crystal	symmetry	case	functional	remark	result	experiment
Mg2ZnSeS2	Cmc21	N on S's site	r2SCAN with HSE06 band edges	-	zero phonon line (electron capture at charge 0) 2.75 eV; relaxation energy (electron capture at charge 0) 0.55 eV; mean phonon energy (electron capture at charge 0) 40 meV; lower bound on the Huang Rhys factor (electron capture at charge 0) 13.8; classical barrier to nonradiative capture (electron capture at charge 0) 2.18 eV; emission peak if radiative (electron capture at charge 0) 2.20 eV	-
cupric selenite	No. 2	at 8 GPa	HSE06+D3(BJ)	not the ground state	largest spin moment on one atom 0.758 μB	CuSeO3 (monoclinic, P21/c) at ambient pressure: ordered moment 0.46 μB (for Cu, 1.5 K, neutron diffraction)
Ce6WO12	R-3	-	HSE06 hybrid DFT	-	calculated least direct gap 0.81 eV	-
Mo$_{3}$NiB$_{3}$	No. 63	-	r2SCAN meta-GGA	-	plasma frequency 3.83 eV; rms Fermi velocity 4.03 ×10⁵ m/s; resistivity times mean free path 14.7 ×10⁻¹⁶ Ω m²; lowest plasma frequency 3.52 eV; highest plasma frequency 3.99 eV; resistivity times mean free path along best axis 13.7 ×10⁻¹⁶ Ω m²	-